DFT results

As measured, Zr (P63/mmc) has a Sommerfeld coefficient of 2.77 mJ/(mol K²). With r2SCAN with the coupling to phonons, we obtain for hexagonal close-packed zirconium a Sommerfeld constant γ from r2SCAN of 2.62 mJ/(mol K²).
With r2SCAN, we obtain for BaPdAgSn2 (space group I-4m2) an energy above the convex hull of 39 meV per atom, a cohesive energy (E_coh) of 3.67 eV atom⁻¹, a density of states at the Fermi energy of 0.48 per eV per atom, a bare electronic specific heat coefficient γ of 5.70 mJ/(mol K²), a ρ of 7.53 g/cm^3 and an E_form (SOC) of -0.558 eV atom⁻¹.
Experimentally, Ni3Al (Cu3Au type, Pm-3m) has a Sommerfeld coefficient of 10.74 ×10⁻⁴ k_B/K per atom (zero field, fit with T^2 ln T spin-fluctuation term, heat capacity). With PBEsol+DMFT, we obtain for Ni3Al (space group Fm-3m) a Sommerfeld coefficient γ of 7.204 mJ/(mol K²).
In experiments on Ta2C (P-3m1), the heat capacity is 60.95 J/(mol K) (298.15 K). Calculations on alpha-ditantalum carbide (Ta2C) with r2SCAN, quasi-harmonic to first order, at constant pressure, with the electrons' part, if any yield a r2SCAN-calculated heat capacity Cp at 300 K of 60.3 J/(mol K).
Calculations on Pt4Ag (space group R-3m) with r2SCAN yield an energy above the convex hull of 24 meV per atom, a cohesive energy (E_coh) of 5.13 eV atom⁻¹, a density of states at the Fermi energy of 1.24 per eV per atom, a bare electronic specific heat coefficient γ of 14.60 mJ/(mol K²), a ρ of 18.94 g/cm^3 and an E_form (SOC) of -0.010 eV atom⁻¹.
With PBEsol+DMFT, we obtain for Ni5Ge (space group C2/m) (on the lattice of Pd5Ge) a Sommerfeld coefficient γ of 62.34 mJ/(mol K²).
With r2SCAN+rVV10, we obtain for Sr3AlSb3 (space group Cmce) a S_vib(50 K) of 49.0 J/(mol K), a S_vib(100 K) of 126.0 J/(mol K), a S_vib(200 K) of 229.6 J/(mol K), a S_vib(298 K) of 295.4 J/(mol K), a S_vib(600 K) of 415.1 J/(mol K) and a S_vib(1000 K) of 503.3 J/(mol K).
With r2SCAN, we obtain for Ba3Co4Sn16 (space group I4/mmm) an energy above the convex hull of 104 meV per atom, a cohesive energy (E_coh) of 3.52 eV atom⁻¹, a density of states at the Fermi energy of 0.52 per eV per atom, a bare electronic specific heat coefficient γ of 28.3 mJ/(mol K²), a ρ of 7.04 g/cm^3 and an E_form (SOC) of -0.169 eV atom⁻¹.